Computed values

In the lab, Al2MgO4 (Cmcm) shows a bulk modulus of 219 GPa (powder, synchrotron X-ray diffraction in a diamond anvil cell). According to r2SCAN, Al₂MgO₄ (Cmcm, No. 63) has a K0 of 218 GPa. According to PET-OMAD-S (machine-learned potential), GaPdCaBa (R3m, No. 160) has a K0 of 28 GPa. Experimentally, TiS2 (P-3m1) has a bulk modulus of 45.9 GPa (by x-ray diffraction under pressure). According to r2SCAN, c-TiS₂ has a K0 of 54 GPa. As measured, EuPO4 (P21/c) has a bulk modulus of 127 GPa (polycrystal). According to HSE06+D3, EuPO₄ (P2₁/c, No. 14) has a K0 of 132 GPa. According to r2SCAN, CaGa2O4 (P21/c) has a K0 of 84 GPa. At the PBEsol level, Zr3CoNi2Al3 (P-62m) shows a K0 of 150 GPa. At the r²SCAN+U level, U₃O₈ (Cmmm, No. 65) shows a K0 of 182 GPa. According to r2SCAN, Ba2TaO4 (I4/mmm) has a K0 of 124 GPa. According to r2SCAN, VSrTlO₄ (P2₁2₁2₁, No. 19) has a K0 of 65 GPa. According to r2SCAN, Pd₅Ca₄Ba (P4/mmm, No. 123) has a K0 of 56 GPa. At the r²SCAN+rVV10 level, CuPtBa₂ (R3m, No. 160) shows a K0 of 21 GPa. According to LDA, Cu2MnSiSe4 (I-42m) has a K0 of 78 GPa. At the r2SCAN level, MgGeF₆ (R3̄, No. 148) shows a K0 of 31 GPa. At the r2SCAN level, Pd₃Mg₂Y₂ (C2/m, No. 12) shows a K0 of 75 GPa. At the r2SCAN level, CaIrP (P213) shows a K0 of 113 GPa. According to r2SCAN, B2 AuSc has a K0 of 117 GPa. At the r2SCAN level, Ti3Cu4Ge2 (P-62m) shows a K0 of 152 GPa. At the PET-MAD-S 1.6 (machine-learned potential) level, SnMgH₆ (P312, No. 149) shows a K0 of 32 GPa. At the r²SCAN+U level, CrInO₄ (Cmcm, No. 63) shows a K0 of 82 GPa. At the r2SCAN level, TiZr₃Pb₄O₁₂ (Cm, No. 8) shows a K0 of 124 GPa. At the HSE06 level, PtPd₂Nb (P4/mmm, No. 123) shows a K0 of 231 GPa. At the r2SCAN level, MoTi₃C₃ (Cmcm, No. 63) shows a K0 of 246 GPa. At the r2SCAN level, ScHf4NbSi4 (Pm) shows a K0 of 146 GPa. According to r2SCAN, AuGeTe (Pca2₁, No. 29) has a K0 of 76 GPa. According to r2SCAN, RuSb2Te (P21/c) has a K0 of 96 GPa. According to r²SCAN+U, V₅O₉B (Cmc2₁, No. 36) has a K0 of 134 GPa. As measured, Ni2Si (Pnma) has a bulk modulus of 147 GPa (Pbnm, third-order Birch-Murnaghan fit to 75 GPa, X-ray diffraction). At the r²SCANh level, δ-Ni₂Si shows a K0 of 207 GPa. According to r²SCAN+rVV10, LaPS₄ (P2₁/m, No. 11) has a K0 of 24 GPa. According to r2SCAN, Ru₁₆Ba₇RbO₄₈ (P3̄1m, No. 162) has a K0 of 94 GPa. At the r²SCAN+U level, AgMnF6 (P-1) shows a K0 of 34 GPa. At the r2SCAN level, YCuSi (I41md) shows a K0 of 104 GPa. At the r2SCAN level, TaZr₂C₃ (I4/mmm, No. 139) shows a K0 of 263 GPa.